Q: What does r²SCAN give for LaY2ScP4 (No. 74) (Imma ordering, 62% unlike pairs)?
A: The ΔEf is -1.75 eV atom⁻¹.

Q: What does GGA-PBEsol give for HfRuFe4 (No. 216)?
A: The ΔEf is -0.15 eV atom⁻¹.

Q: What does rev-vdW-DF2 give for Mg2Ga2S2Se3 (No. 164)?
A: The ΔEf is -1.03 eV atom⁻¹.

Q: What does rev-vdW-DF2 give for ordered ZrS0.5Se1.25Te0.25 (No. 156)?
A: The ΔEf is -1.39 eV atom⁻¹.

Task: estimate the SevenNet-0 (machine-learned potential) result for BaBi5 (No. 71) (remark: doubtful: it relaxed to a cell whose proportions differ from the given one's by over 8%).
Answer: ΔEf -0.33 eV atom⁻¹

Task: estimate the r²SCAN+D4 result for NdMoBO6 (No. 14).
Answer: ΔEf -2.83 eV atom⁻¹

Experiment gives UMoO6 (P21/c) a formation enthalpy of -1972 kJ/mol (at 298 K, by scanning calorimetry of its decomposition).
Q: What does r²SCAN give for UMoO6 (P21/c)?
A: The ΔEf is -2.68 eV atom⁻¹.

Task: estimate the r²SCAN result for V2FeIr3 (No. 65) (remark: doubtful).
Answer: ΔEf -0.48 eV atom⁻¹

Q: What does r²SCAN give for TaMnP (No. 62)?
A: The ΔEf is -0.78 eV atom⁻¹.

Experimentally, CaAlSiO4F (C2/c) has a formation enthalpy of -2733 kJ/mol, or -3.541 eV/atom (298.15 K, thermodynamic retrieval using the calorimetric entropy).
Task: estimate the r²SCAN result for CaAlSiO4F (C2/c).
Answer: ΔEf -3.44 eV atom⁻¹

Q: What does r²SCAN give for Ti2TaNb4 (No. 166)?
A: The ΔEf is 0.03 eV atom⁻¹.

Task: estimate the optB86b-vdW result for RbSnTe2 (No. 140) (remark: doubtful: it includes the strain energy of another functional's geometry).
Answer: ΔEf -0.60 eV atom⁻¹

Task: estimate the LDA result for Ta4CoRh (No. 216) (remark: not the ground state; doubtful: it includes the strain energy of another functional's geometry).
Answer: ΔEf 0.52 eV atom⁻¹

Q: What does r²SCAN give for Pd15Sn4Sb (No. 123)?
A: The ΔEf is -0.48 eV atom⁻¹.

Q: What does r²SCAN+rVV10 give for BaHgS2 (No. 26)?
A: The ΔEf is -1.40 eV atom⁻¹.

Q: What does r²SCAN give for AgInSeTe (No. 24)?
A: The ΔEf is -0.44 eV atom⁻¹.

As measured, Fe2B (I4/mcm) has a formation enthalpy of -17 kcal/mol (298 K).
Q: What does r²SCAN give for CuAl2-type diiron boride?
A: The ΔEf is -0.25 eV atom⁻¹.

Q: What does SevenNet-0 (machine-learned potential) give for AgGaSSe (No. 24)?
A: The ΔEf is -0.48 eV atom⁻¹.

Q: What does r²SCAN give for ordered Zr0.5Ti0.5AgSi2 (No. 99)?
A: The ΔEf is -0.27 eV atom⁻¹.

Experiment gives CoP3 (Im-3) a formation enthalpy of -204.7 kJ/mol (298 K, relative to white phosphorus).
Q: What does optB88-vdW give for skutterudite cobalt triphosphide?
A: The ΔEf is -0.51 eV atom⁻¹.

Task: estimate the r²SCAN result for Be6SiO8 (Pnma).
Answer: ΔEf -2.95 eV atom⁻¹

Q: What does r²SCAN+rVV10 give for GaS2 (P-1)?
A: The ΔEf is -0.56 eV atom⁻¹.

Q: What does r²SCAN give for KBeP (Pnma)?
A: The ΔEf is -0.59 eV atom⁻¹.

Task: estimate the BEEF-vdW result for Ti2Cu3Al (No. 65).
Answer: ΔEf -0.13 eV atom⁻¹